Calculated properties

Formula; Symmetry; Case; measured; Method; Remark; net magnetization [μ_B/atom]
trigonal I6KNaPa; P-31c; -; -; r2SCAN+rVV10; -; 0.11
rhombohedral COsW2; R-3m; -; -; PBEsol; -; 0.00
tetragonal Pr2S2Te; I4/mmm; -; -; HSE06; -; 0.80
rhombohedral C2NaO6Zn; R-3; -; -; r2SCAN; -; 0.10
Chevrel phase LiMo6Se8; -; -; -; r2SCAN; -; 0.00
cubic AlBa2O6Ru; Fm-3m; -; -; r2SCAN+SOC; not the ground state; 0.30
La2YMg; P4mm; -; -; r2SCAN; -; 0.00
orthorhombic AuKSe3U; Cmcm; -; -; r2SCAN+rVV10; -; 0.33
orthorhombic As2Cs5GeSb; Pnma; -; -; HSE06; -; 0.00
tetragonal Ba2NiP2; I4/mmm; -; -; r2SCAN+rVV10; -; 0.40
orthorhombic CsHfNiS3; Cmcm; -; -; r2SCAN; -; 0.17
monoclinic Ga2Rb2Se3; C2/m; -; -; r2SCAN+rVV10; -; 0.00
Ti11Ta7Sn9C12; P31m; -; -; r2SCAN; -; 0.00
Fe5SiB2; I4/mcm; -; net moment 1.13 μB/atom (at 5 K, from the magnetisation in 5 T, on a polycrystal); r2SCAN; -; 1.41
triclinic Cl8Li2PaPu; P-1; -; -; r2SCAN+U; -; 0.58
tetragonal Cu3IrNi12; P4/mmm; -; -; r2SCAN; -; 0.53
monoclinic GeO5SnSr; C2/c; -; -; r2SCAN; -; 0.00
trigonal CoF6NiZn; P-31c; -; -; r2SCAN+U; -; 0.11
tetragonal AuBa3; P4/mmm; -; -; r2SCAN; -; 0.04
α-Co; P6_3/mmc; +2% uniaxial strain along [1-100]; unstrained Co (P63/mmc): saturation moment per atom 1.72 μB (from saturation magnetisation); LDA; -; 1.61
cubic Al12Hg4Mg13; I-43m; -; -; r2SCAN; -; 0.00
MnAl2SeS3; P1; -; -; r2SCAN; -; 0.00
monoclinic B12C2Si; Cm; -; -; r2SCAN; -; 0.00
orthorhombic FeO5Te2; Pna2_1; -; -; r2SCAN+U; -; 0.00
LaMnSe3; P21/c; -; -; r2SCAN+rVV10; -; 0.00
rhombohedral CFe3Ga; R-3m; -; -; r2SCAN; -; 0.00
orthorhombic Br2Cl2Nb; Immm; -; -; HSE06+D3; -; 0.00
CoRuIr4; Cmc21; -; -; r2SCAN; -; 0.00
orthorhombic Br3KMg; Pnma; -; -; r2SCAN; -; 0.00
monoclinic RhSbY4; P2_1/m; -; -; r2SCAN; -; 0.00
tetragonal Ca2CuFeO3S; P4/nmm; -; -; r2SCAN; -; 0.00
CeRhIn5; P4/mmm; -; -; HSE06+D3; in its own antiferromagnetic order; 0.00